Simulation summary

[EAM (force field)] D022 Pd₃Ta in I4/mmm, no. 139, at p = 5 GPa: volume = 15 Å3/atom [experiment: Pd3Ta (I4/mmm) at ambient pressure: volume = 15.01 Å³/atom (diffraction)]
[PET-OMAD-S (machine-learned potential)] AlGa₂As₃ in I4̄m2, no. 119, -1% (001) biaxial strain: volume = 23 Å3/atom
[r2SCAN] CsAl(SO4)2 in P-3m1: volume = 15 Å3/atom
[r2SCAN] Cu₂Na₂B₁₂O₂₁ in C2/c, no. 15: volume = 11 Å3/atom